Simulation summary

PBEsol-1/2 predicts that orthorhombic Dy2S3 in Pnma (single point on the r2SCAN geometry) (remark: 4f levels left out) has a calculated bandgap of 2.11 eV. In experiments on it, the band gap is 1.77 eV (orthorhombic).

HSE predicts that Sr4Ca4Mn7FeO24 in Cm has a calculated bandgap of 0.00 eV.

an optimally tuned hybrid gives beta-NaFeO2-type MgSiN2 a calculated bandgap of 6.39 eV. As measured, it has a band gap of 5.6 eV (wurtzite-type superstructure, orthorhombic, powder, X-ray absorption and emission spectroscopy).

HSE gives orthorhombic K2SnCl4·H2O in Pnma a calculated bandgap of 4.70 eV.

r2SCAN+rVV10 predicts that monoclinic MnBi4Se7 in C2/m has a calculated bandgap of 0.89 eV.

r²SCAN predicts that monoclinic Sn5Fe3La2 in C2/m has a calculated bandgap of 0.00 eV.

r²SCAN predicts that orthorhombic Nb2ZrGe in Cmcm has a calculated bandgap of 0.00 eV.

r²SCAN gives orthorhombic PdRhCa3 in Fmmm a calculated bandgap of 0.00 eV.